| compound | symmetry | system | functional | remark | result | expt. |
|---|---|---|---|---|---|---|
| Ag2Se | Cmcm | - | r2SCAN | - | width of hyperbolic range 0.11 eV; mean interband ε2 from 800 to 2500 nm 6.3 | - |
| P3221 SiO2(01-11) on P-4m2 AlInAs2(100) [zincblende (110)] | - | - | r²SCAN+rVV10 with HSE06 band edges | - | valence offset (film less substrate) -3.55 eV; conduction offset (film less substrate) 2.91 eV | - |
| PbFCl-type PrOCl | P4/nmm | holes | HSE06 | - | Seebeck coefficient at 900 K (doping 1e+18 per cm³) 870 μV/K; Seebeck coefficient at 900 K (doping 1e+19 per cm³) 671 μV/K; Seebeck coefficient at 900 K (doping 1e+20 per cm³) 473 μV/K; Seebeck coefficient at 900 K (doping 1e+21 per cm³) 275 μV/K | - |
| CN4Si2 | Aea2 | substitutional boron impurity at the silicon site (B_Si) | r²SCAN with HSE06 band edges | further charges may be stable | unpaired electrons (charge 0) 1; unpaired electrons (charge -1) 0.00 | - |
| CdHfO5Si | C2/c | - | r2SCAN | - | volume 12.7 Å³/atom | - |
| GeO6SnTi | P312 | at the lattice parameters of SnGeSiO6 | PBEsol | - | lowest optical phonon at the zone centre (negative if imaginary) 105.0 cm⁻¹ | - |
| Al3BC3 | P6_3cm | calculated at 300 K | r2SCAN | - | cubic forces at classical thermal displacements percent of harmonic 13; four phonon percent of heat carrying phonons scattering 4; tunnelling percent of conductivity 3 | - |
| AsInSeZn | R3m | - | r²SCAN+rVV10 | - | hole mass (in the ab plane) 0.30 m_e; hole mass (along c) 1.9 m_e | - |
| Cl6Hg3S2Zr | P2_1/c | - | HSE06 | - | computed least direct gap 4.05 eV; computed band gap with spin-orbit coupling 3.90 eV; computed least direct gap with spin-orbit coupling 4.03 eV | - |
| Mn3O8Pt | R-3m | - | r²SCAN+U+rVV10 | - | mean Bader basin volume (Mn) 6.9 Å³; mean Bader basin volume (Pt) 12.6 Å³; mean Bader basin volume (O) 12.1 Å³ | - |
| rock-salt TeTm | - | 4f electrons treated as valence | LDA+U | - | volume 29.6 Å³/atom | volume = 27.67 Å³/atom (diffraction) |
| Ruddlesden-Popper O4Sr2Ti | - | - | rigid-ion Morse (force field) | - | volume 13.8 Å³/atom | volume = 13.58 Å³/atom (diffraction) |